monoclinic Cd2 Cs2 S1 Se2 (C2/m)
functional: r2SCAN+rVV10
energy above hull (E_hull): 19 meV atom⁻¹
E_coh per atom: 2.92 eV per atom
ρ: 4.91 g/cm3

tetragonal Ba1 F8 Sr1 Zn2 (I-4)
functional: r2SCAN
c_V(298 K): 0.523 J g⁻¹ K⁻¹

tetragonal Cu1 Ge1 In1 Se4 (I-4)
functional: r2SCAN and r2SCAN+rVV10
frequency of the highest polar LO mode: 282 cm-1

ZrGa on GaN(0001)
functional: r2SCAN with HSE06 band edges
remark: this method failed its lab check
n-type Schottky barrier: 0.71 eV
p-type Schottky barrier: 2.44 eV

trigonal Br6 Li1 Pu1 Tl1 (P-31c)
functional: r2SCAN+rVV10
valence-band effective DOS at 300 K: 1.2e+19 cm⁻³
VB1–VB2 splitting in the spin channel of the VBM: 0.30 eV
energy distance to the opposite-spin VBM: 0.15 eV

monoclinic Co1 Ni1 Sn2 (P2/m)
functional: r2SCAN
Co–Ni nearest-neighbor distance: 2.61 angstrom
Co–Sn nearest-neighbor distance: 2.61 angstrom
distance between nearest nickel atoms: 2.61 angstrom

tetragonal Ag1 N1 Ti2 Zr1 (P4/mmm), -1% uniaxial strain along [110]
functional: r2SCAN
remark: without LO-TO splitting
highest optical phonon frequency at Γ: 623 cm-1

tetragonal Pd2 Ta5 (I4/mmm)
functional: r2SCAN
density of states at the Fermi energy: 0.79 per eV per atom

cubic Bi1 Co1 Se1 (P213), substitutional arsenic on the selenium site (As_Se), in the growth that favours it most
functional: r2SCAN with HSE06 band edges
formation energy (charge 0, Fermi level at VBM): 0.87 eV
formation energy (charge -1, Fermi level at VBM): 0.88 eV

monoclinic SiTe2 (silicon ditelluride) (P21/c), at 300 K
functional: r2SCAN+rVV10
phonon frequency below which 50% of the heat is carried for a grain size of 100 nm: 32 cm-1
phonon frequency below which 90% of the heat is carried for a grain size of 100 nm: 138 cm-1

scheelite-type strontium chromate
functional: r2SCAN
atomic volume: 13.8 A^3/atom
observed: SrCrO4 (P21/c): volume = 14.26 Å³/atom (diffraction)

Be2PdO3 (P42/mmc)
functional: DD-RSH-CAM with spin-orbit coupling
computed difference between the lowest direct and fundamental band gaps (E_dir − E_g) in DD-RSH-CAM: 0.35 eV

monoclinic Rh2 S1 Se7 Ti3 (Cm)
functional: r2SCAN
computed minimum direct energy gap: 0.31 eV

orthorhombic Ni3 Si1 W2 (Amm2)
functional: r2SCAN
magnetization M: 0.08 μB per atom

cubic Co1 Fe1 Ge1 Ti1 (F-43m)
functional: r2SCAN
logarithmic derivative of the magnetic moment with respect to volume: 2.34
bulk modulus under hydrostatic loading: 182 GPa

monoclinic Al10 Ba3 O20 Pd1 (C2/m)
functional: r2SCAN
Al–O nearest-neighbor distance: 1.73 angstrom
Pd–O nearest-neighbor distance: 1.97 angstrom
Ba–O nearest-neighbor distance: 2.54 angstrom